Simulation summary

Q: What does r²SCAN give for amorphous Mo66Ta21Au13 (remark: a learned potential made the glass)?
A: The mass density is 12.531 g/cc, the average CN is 12.687, the avg. bond length is 2.905 Å and the energy of formation ΔEf is 0.254 eV atom⁻¹.

Task: estimate the r2SCAN+rVV10 result for Ba2AuBi (Fm-3m).
Answer: first-order pressure coefficient of the electronic gap -23.1 meV/GPa, calculated dE_g/d ln V 0.81 eV, calculated dE_g^dir/d ln V 0.67 eV and bulk modulus under hydrostatic loading 35.0 GPa

Task: estimate the r²SCAN result for hexagonal TiSe (titanium(II) selenide) (#187).
Answer: calculated electronic band gap 0.00 eV

Task: estimate the r²SCAN result for the (110) face of cubic WTa (#227) (terminated by WTa over WTa).
Answer: directionally averaged tensile surface stress 4.4 N/m

Q: What does r2SCAN+rVV10 give for trigonal BiTeI (bismuth tellurium iodide) (#156)?
A: The static εr is 25.7.

Q: What does r²SCAN give for trigonal Ga6PdCa2 (#164)?
A: The elastic constant C11 is 102 GPa, the elastic constant C12 is 42.5 GPa, the elastic constant C13 is 61.5 GPa, the elastic constant C33 is 98.9 GPa, the elastic constant C44 is 30.6 GPa and the elastic constant C14 is -0.6 GPa.

Task: estimate the r2SCAN + SOC result for conduction electrons in hexagonal ZrS2 (zirconium disulphide) (#186) (remark: The undoped crystal's own electrons and holes change the coefficient by 10 μV/K or more up to 10¹⁸ per cm³ at 900 K, and the second set's often at heavier doping and lower temperature too. Those values hang on the gap, and on giving electrons and holes the same relaxation time. r2SCAN usually makes a gap too narrow. HSE06 gives these bands a gap of 1.77 eV).
Answer: absolute Seebeck coefficient S(T = 300 K) at doping level N = 1e+18 cm⁻³ -674 μV K⁻¹, absolute Seebeck coefficient S(T = 300 K) at doping level N = 1e+19 cm⁻³ -476 μV K⁻¹, absolute Seebeck coefficient S(T = 300 K) at doping level N = 1e+20 cm⁻³ -281 μV K⁻¹ and absolute Seebeck coefficient S(T = 300 K) at doping level N = 1e+21 cm⁻³ -102 μV K⁻¹

Task: estimate the r²SCAN result for rhombohedral WNa6O6 (#148).
Answer: maximum phonon frequency 733 1/cm, phonon band centre 312 1/cm, Debye temperature from the first moment of the phonon density of states 598 K, width of the widest forbidden frequency range between phonon bands 78 1/cm, vibrational energy at 0 K 57.9 meV atom⁻¹ and constant-volume specific heat capacity at 298 K 0.631 J g⁻¹ K⁻¹

Task: estimate the r2SCAN+U result for Cu(BF4)F (P4/n).
Answer: net magnetization 0.00 μ_B/atom

Q: What does r2SCAN+rVV10 give for orthorhombic GeSeS (#25)?
A: The S 3p-band center vs. VBM (occupied states) is -3.61 eV.

Q: What does r2SCAN+rVV10 give for Na3Dy2TmTe6 (C2/m)?
A: The E_form is -1.56 eV atom⁻¹.

Task: estimate the r²SCAN result for tetragonal Pd2LaSi3 (#139).
Answer: bare Drude plasma energy 4.19 eV, smallest principal Drude plasma energy ħω_p 2.59 eV, lowest volume plasmon energy Ep 14.97 eV, LSPR quality factor −ε′/ε″ (λ = 633 nm) 0.04, solar absorptance of an opaque sample 43 % and T_lum (film thickness 10 nm) 33 %

Task: estimate the r2SCAN+rVV10 result for trigonal NpTlLiCl6 (#163).
Answer: Li–Cl nearest-neighbor distance 2.57 Å, Np–Cl nearest-neighbor distance 2.61 Å and Tl–Cl nearest-neighbor distance 3.14 Å

Q: What does r2SCAN shifted to the HSE06 gap give for trigonal IrHfYO6 (#163)?
A: The no(589 nm) is 0.89 and the c-axis refractive index at 589 nm is 2.66.

Q: What does r²SCAN give for cubic LuAlO3 (lutetium orthoaluminate) (#206)?
A: The atomic volume is 11.2 Å³/atom.

Task: estimate the r²SCAN result for Sr2Mg2Ni15 (R-3m).
Answer: plasma frequency ωp 3.03 eV, Fermi-surface rms average of vF 2.15 ×10⁵ m/s, ρ0λ product 16.5 ×10⁻¹⁶ Ω m², lowest Drude plasma frequency 3.01 eV, maximum plasma energy ħω_p 3.07 eV and product of resistivity and electron mean free path along the most favourable axis 15.4 ×10⁻¹⁶ Ω m²

Task: estimate the MS2 result for orthorhombic SnGe (#38) (remark: doubtful: it includes the strain energy of another functional's geometry).
Answer: E_form 0.12 eV atom⁻¹

Q: What does HSE give for a neutral vacant arsenic site (site 5 of 8) in monoclinic Al3In5As8 (#8) (32-atom supercell, elemental reference states) (remark: doubtful: it includes the strain energy of another functional's geometry)?
A: The formation energy E_f is 3.36 eV.

Task: estimate the HSE06 + SOC result for holes in SbS2 (C2/m).
Answer: absolute Seebeck coefficient S(T = 600 K) at doping level N = 1e+18 cm⁻³ 611 μV K⁻¹, absolute Seebeck coefficient S(T = 600 K) at doping level N = 1e+19 cm⁻³ 414 μV K⁻¹, absolute Seebeck coefficient S(T = 600 K) at doping level N = 1e+20 cm⁻³ 229 μV K⁻¹ and absolute Seebeck coefficient S(T = 600 K) at doping level N = 1e+21 cm⁻³ 95 μV K⁻¹

Q: What does r2SCAN+rVV10 give for cubic SnTiNi2 (#225)?
A: The net magnetization is 0.00 μ_B/atom.

Q: What does r²SCAN give for cubic PtMn3Ti4 (#229)?
A: The E_form is -0.36 eV atom⁻¹.

Q: What does HSE give for a (001) film of Mg2Sc2Zr (about 11 Å thick (on the ordered crystal's own axes), with Ag for the outermost Mg)?
A: The calculated electronic band gap is 0.00 eV.

Task: estimate the HSE result for a neutral vacant nitrogen site in tetragonal TaCaNO2 (#140) (calculated in a cell of 40 atoms).
Answer: calculated widest gap in the density of states around EF 1.987 eV and calculated gap between the highest occupied and lowest unoccupied levels 0.000 eV
Experiment gives undoped TaCaNO2 (orthorhombic perovskite, Pnma) a band gap of 2.47 eV (powder, UV-vis diffuse reflectance).

Q: What does r2SCAN+U+rVV10 give for the (100) face of monoclinic VF4 (vanadium(IV) fluoride) (#14) (terminated by F over F and V)?
A: The surface energy γ is 0.14 J/m^2.

Task: estimate the r²SCAN result for monoclinic Ga2Cu2Te3S (#5).
Answer: shear modulus G 30 GPa and Young's modulus E 78 GPa

Q: What does r2SCAN+rVV10 give for orthorhombic SnInZnSe4 (#74)?
A: The Zn-site Vzz is 0.69 ×10²¹ V/m², the asymmetry parameter of the electric field gradient at Zn is 0.23, the unsigned quadrupole coupling constant (QCC) of Zn is 2.03 MHz, the max. NQR freq. (Zn) is 0.602 MHz, the In-site Vzz is 1.66 ×10²¹ V/m² and the asymmetry parameter of the electric field gradient at In is 0.36.

Q: What does r²SCAN give for orthorhombic Zr3S4 (#65)?
A: The bulk modulus K is 103 GPa.

Q: What does r²SCAN give for tetragonal CoFe2B2 (#127)?
A: The imaginary part of the dielectric constant due to interband transitions at 0.5 eV is 45, the imaginary part of the dielectric constant due to interband transitions at 0.75 eV is 43, the imaginary part of the dielectric constant due to interband transitions at 1 eV is 39, the imaginary part of the dielectric constant due to interband transitions at 1.25 eV is 29, the imaginary part of the dielectric constant due to interband transitions at 1.5 eV is 21 and the imaginary part of the dielectric constant due to interband transitions at 2 eV is 19.

Task: estimate the HSEsol result for trigonal Zr2Hf2As (#164).
Answer: electronic density of states near the Fermi level (within about 0.2 eV) 0.534 states/eV per atom

Q: What does GGA-PBEsol give for Pt substituting for Rh in Zr3Rh2PdAl3 (P31m) (1 in 6)?
A: The electronic density of states near the Fermi level (within about 0.4 eV) is 0.485 states/eV per atom.

Q: What does PBEsol+DMFT give for CoPtCu10 (C2/m) (at 1.5 GPa)?
A: The largest long-lived d-shell local moment in the paramagnetic state is 1.455 μB, the largest instantaneous d-shell magnetic moment is 1.756 μB and the quasiparticle mass enhancement is 3.841.

Task: estimate the r2SCAN+rVV10 result for C12H19N3O5 (C2).
Answer: density-of-states mass of conduction electrons 14 m₀, conduction-band effective DOS at 300 K 1.3e+21 cm^-3, splitting between the lowest and second-lowest conduction bands 0.16 eV, valence-band hole effective mass 12 m₀, valence band DOS mass 8.3 m₀ and valence-band effective DOS at 300 K 6e+20 cm^-3